First-principles data

Experiment gives unstrained FeB4 (Pnnm) a Sommerfeld coefficient of 10.2 mJ/(mol K²) (from the specific heat).
Q: What does PBEsol+DMFT give for oP10-FeB₄ (biaxially strained by -3% in the (001) plane)?
A: The electronic heat capacity coefficient γ is 3.960 mJ/(mol K²).